Computed values

Crystal	Space group	experimental value	Theory	Remark	Bulk over shear modulus	Longitudinal sound speed [km/s]	Transverse sound speed [km/s]	Mean sound speed [km/s]	Debye temperature [K]	Minimum lattice thermal conductivity [W/(m K)]
C10H12Cl2CuO6	C2/c	-	r2SCAN+rVV10	-	2.38	4.43	2.30	2.57	357	1.1
Ba2AuSe	Cmcm, #63	-	r2SCAN+rVV10	metallic, and in good metals electrons carry most of the heat	2.23	2.91	1.54	1.72	157	0.31
Ca2NiPtO6	C2/m, #12	-	r2SCAN+U	-	3.83	5.51	2.43	2.74	362	1.1
SrFe2OS2	Pmmn, #59	-	DFT (r2SCAN)	-	1.89	4.99	2.78	3.10	347	0.83
BaCaZnP2	Cmc2_1, #36	-	r2SCAN+rVV10	-	1.57	4.93	2.89	3.21	329	0.71
MgNi2In2	P-3m1, #164	-	DFT (r2SCAN)	metallic, and in good metals electrons carry most of the heat	1.93	4.77	2.64	2.94	340	0.84
TiNi	P31m	TiNi (P21/m): Debye temperature 356.5 K (polycrystal, calorimetric, relaxation calorimetry)	DFT (r2SCAN)	metallic, and in good metals electrons carry most of the heat	4.03	5.71	2.47	2.79	350	1.1
TaTe3	P2_1/m, #11	-	r2SCAN+rVV10	metallic, and in good metals electrons carry most of the heat	1.72	2.53	1.45	1.61	157	0.33
Er8CoGa3	P6_3mc, #186	-	DFT (r2SCAN)	metallic, and in good metals electrons carry most of the heat	1.82	3.44	1.94	2.15	223	0.49
C24H16Br4Cu2FeN8	P-1, #2	-	r2SCAN+rVV10	-	2.64	3.59	1.80	2.02	265	0.78
MgMnSnO4	Imma, #74	-	r2SCAN+U	-	2.29	6.66	3.50	3.91	507	1.4
NbCr2Si6	C222, #21	-	DFT (r2SCAN)	metallic, and in good metals electrons carry most of the heat	1.19	8.60	5.41	5.96	760	2.0
Ba2PdAu6Si	R-3m, #166	-	DFT (r2SCAN)	metallic, and in good metals electrons carry most of the heat	3.88	3.11	1.36	1.54	159	0.39
Fe3Zn2	P-1, #2	-	DFT (r2SCAN)	metallic, and in good metals electrons carry most of the heat	2.40	5.20	2.69	3.02	387	1.1
ScInTe3	Cmc2_1, #36	-	r2SCAN+rVV10	-	1.86	2.90	1.62	1.80	168	0.33
Sr3MnSi2O8	P-3m1, #164	-	r2SCAN+U	-	1.91	6.33	3.52	3.92	494	1.3
Ba2MgAgAu	P4/nmm, #129	-	DFT (r2SCAN)	metallic, and in good metals electrons carry most of the heat	2.26	2.62	1.38	1.54	141	0.28
Nb4Au	Fmmm, #69	-	DFT (r2SCAN)	metallic, and in good metals electrons carry most of the heat	4.13	4.70	2.01	2.27	259	0.71
Rb2Na2IrO4	P21/c	-	DFT (r2SCAN)	-	2.52	3.78	1.92	2.16	250	0.65
Y2Au4InAl3	P-4m2	-	DFT (r2SCAN)	metallic, and in good metals electrons carry most of the heat	3.37	3.97	1.83	2.06	225	0.57
Y4Ni3Ir	Pmm2	-	DFT (r2SCAN)	metallic, and in good metals electrons carry most of the heat	3.15	4.13	1.95	2.20	239	0.60
Ni9CuSi2	P4/mmm	-	DFT (r2SCAN)	metallic, and in good metals electrons carry most of the heat	2.26	6.49	3.43	3.83	520	1.5
CeB4	P4/mbm, #127	-	DFT (r2SCAN)	metallic, and in good metals electrons carry most of the heat	1.02	8.45	5.51	6.04	821	2.3
La4C2F5	Immm, #71	-	DFT (r2SCAN)	metallic, and in good metals electrons carry most of the heat	2.20	4.29	2.28	2.55	286	0.70